DFT results

We ran r2SCAN on AuRh2La4 (space group I-42d) and found that its cell volume per atom is 27 Å³/atom.
When IrCo (space group Pmma) is calculated with r2SCAN, the cell volume per atom is 13 Å³/atom.
We ran HSE06 on Zr4BN3 (space group Pm-3m) (pressure: 4 GPa) and found that its cell volume per atom is 12 Å³/atom.
When GaAlSeS (space group Pm) is calculated with LDA, the cell volume per atom is 22 Å³/atom.
We ran r2SCAN on AuAs2 (space group Pnnm) and found that its cell volume per atom is 21 Å³/atom.
We ran vdW-DF3-opt1 on Mo3S5Te (space group P3m1) and found that its cell volume per atom is 19 Å³/atom.
We ran r²SCAN+rVV10 on In3NiCu (space group P3m1) and found that its cell volume per atom is 18 Å³/atom.
When CsK2MnH6 (space group I4/mmm) is calculated with r2SCAN, the cell volume per atom is 16 Å³/atom.
We ran PBEsol on NiAl7 (space group C2/m) and found that its cell volume per atom is 15 Å³/atom.
We ran SCAN+rVV10 on SnTiBa2O6 (space group P4/mmm) (P4/mmm atomic arrangement with 67% mixed pairs) and found that its cell volume per atom is 13 Å³/atom.
When MoSi2 (space group Cmcm) is calculated with PBEsol, the cell volume per atom is 13 Å³/atom. In experiments on MoSi2 (I4/mmm), the volume is 13.42 Å³/atom (diffraction).
We ran r²SCAN+U on ScCeSrO4 (space group Cmc2_1) and found that its cell volume per atom is 15 Å³/atom.
We ran r2SCAN on LaRh2Pt3 (space group Cmmm) and found that its cell volume per atom is 18 Å³/atom.
When CoNi4Be8 (space group P2/m) is calculated with r2SCAN, the cell volume per atom is 9 Å³/atom.
We ran r2SCAN on ZrZn2O4 (space group Pnnm) and found that its cell volume per atom is 12 Å³/atom.
When PbFe5 (space group P-3m1) is calculated with HSE06, the cell volume per atom is 15 Å³/atom.
We ran r2SCAN on CoSc2Ge3 (space group Cm) and found that its cell volume per atom is 17 Å³/atom.
We ran r²SCAN+rVV10 on Pb2AgLi3Te4 (space group P-3m1) and found that its cell volume per atom is 28 Å³/atom.
We ran r²SCAN+rVV10 on C9H9NO3S (space group P-1) and found that its cell volume per atom is 9 Å³/atom. Experiment gives C9H9NO3S (P-1) a volume of 9.98 Å³/atom (296 K, diffraction).
When AuYSi (space group P-6m2) is calculated with r2SCAN, the cell volume per atom is 21 Å³/atom. Measurements on AuYSi (P63mc) find a volume of 20.03 Å³/atom (diffraction).
When Rh2FeTi3 (space group P4/mmm) is calculated with LDA, the cell volume per atom is 13 Å³/atom.
When K2SeI6 (space group I4/m) is calculated with r²SCAN+rVV10, the cell volume per atom is 39 Å³/atom.
We ran r²SCAN+rVV10 on C9H14CdKN3O10 (space group P-1) and found that its cell volume per atom is 9 Å³/atom.
When Sn4SSe3 (space group R-3m) (uniaxial strain ε = -1.2% along [1-100]) is calculated with PET-OMAD-S (machine-learned potential), the cell volume per atom is 26 Å³/atom.
When NbLuO4 (space group I4_1/amd) is calculated with HSE06, the cell volume per atom is 14 Å³/atom.
We ran r2SCAN on ZnAg4Ba5 (space group P4/mmm) and found that its cell volume per atom is 34 Å³/atom.
When AlGaLa4 (space group C2/m) is calculated with r2SCAN, the cell volume per atom is 30 Å³/atom.
When Rb2GeTeSe2 (space group C2/m) is calculated with r²SCAN+rVV10, the cell volume per atom is 36 Å³/atom.
When InNaI2 (space group R3m) is calculated with r²SCAN+rVV10, the cell volume per atom is 37 Å³/atom.
When WSnO4 (space group P2/c) is calculated with r²SCAN+U, the cell volume per atom is 16 Å³/atom. Measurements on WSnO4 (Pnna) find a volume of 13.65 Å³/atom (diffraction).
We ran MACE-MPA-0 (machine-learned potential) on RhInTe2 (space group R-3m) and found that its cell volume per atom is 31 Å³/atom.
When BeCu2SiSe4 (space group I-42m) is calculated with HSE06, the cell volume per atom is 20 Å³/atom.